2H-CuInO2 [P63/mmc], at 4 GPa; DFT-LDA; volume: 12.9 Å³ per atom [lab value: CuInO2 (R-3m) at ambient pressure: volume 13.60 Å³/atom (diffraction)]